crystal, symmetry, experimental value, functional, remark, result
YFe2O4, P-1, -, r²SCAN+U, -, volume 12.6 Å³/atom
hexagonal Zr₆SiP₂, "P6̄2m, no. 189", -, SevenNet-0 (machine-learned potential), -, volume 19.2 Å³/atom
CaScCu2Ga2, P-3m1, -, HSE06, without LO-TO splitting, highest zone-center phonon frequency 246 cm-1
LuZrGe4, Amm2, -, r2SCAN, -, net magnetic moment 0.00 μB/atom
orthorhombic Ca(ClO₂)₂, "Ccce, no. 68", -, r²SCAN+rVV10, -, elastic constant (C44) 16.5 GPa; elastic constant (C55) 52.3 GPa; elastic constant (C66) 24.2 GPa
monoclinic Mg₃NCl₂I, "Pm, no. 6", -, rVV10, without LO-TO splitting, highest zone-center phonon frequency 607 cm-1
2H-MoS2, P63/mmc, volume = 17.86 Å³/atom (diffraction), r²SCAN+rVV10, -, volume 18.1 Å³/atom
trigonal Mn₃Si₂Te₆, "P3̄1c, no. 163", -, r²SCAN+rVV10, -, mean phonon frequency (Mn) 119 cm-1; mean phonon frequency (Si) 331 cm-1; mean phonon frequency (Te) 100 cm-1